Compound; Symmetry; Case; Theory; Remark; Average volume per atom [Å³ per atom]; measured
HfNbN; No. 129; -; PBEsol; -; 13.8; -
orthorhombic perovskite magnesium titanate; No. 62; -; r²SCAN; -; 9.8; MgTiO3 (R-3): volume = 10.26 Å³/atom (diffraction)
NbRh4Al5; No. 123; -; SCAN; -; 13.7; -
α-strontium aluminate; -; -; vdW-DF2; -; 14.5; volume = 13.71 Å³/atom (diffraction)
Sc5In4Ge; No. 123; -; PET-OMat-S (machine-learned potential); -; 21.9; -
CsHAs2MoO9; P21/c; -; HSE06; -; 17.4; -
Fe3Ni5; R-3m; -1.6% biaxial strain in the (0001) plane; MEAM (force field); -; 11.1; -
Cu2O3; R-3c; -; r²SCAN; -; 9.4; -
MoMn2Pt; No. 12; -; PBEsol; -; 12.9; -
O1-NiO2; P-3m1; -; vdW-DF3-opt1; doubtful: it relaxed to a cell whose proportions differ from the given one's by over 8%; 9.6; -
AgNiF6; P-1; -; r²SCAN; -; 12.1; -
K2TlBiSe3; No. 198; -; r2SCAN+rVV10; -; 31.6; -
Bi8NiAl7(BO3)16; No. 5; -; r²SCAN; -; 13.5; -
scheelite-type yttrium orthovanadate; -; -; r²SCAN; -; 11.8; YVO4 (I41/amd): volume = 13.28 Å³/atom (diffraction)
AlB2NSb2; P3m1; -; PBEsol; -; 15.7; -
ordered Mg0.25Hg0.75Se0.25Te0.75; No. 160; -; PET-MAD-S 1.6+D3(BJ) (machine-learned potential); -; 32.7; -
MnPdAu; No. 8; -; r²SCAN; -; 15.8; -
FePt3Zn2; No. 123; -; PBEsol; -; 13.9; -
Ag4Sn; C2/m; +1.2% biaxial strain in the (100) plane; PBEsol; -; 17.9; -
VGeAs; No. 107; -; PET-OMat-S (machine-learned potential); -; 15.0; -
C6H12MgO14P2; No. 2; -; r2SCAN+rVV10; -; 9.0; volume = 9.54 Å³/atom (diffraction)
La4SbAsTe2; No. 10; -; r2SCAN+rVV10; -; 33.0; -
LaRh4As3; P4/mmm; -; r²SCAN; -; 17.8; -
cubic antiperovskite Rb3OBr; -; -; r2SCAN+rVV10; -; 31.9; -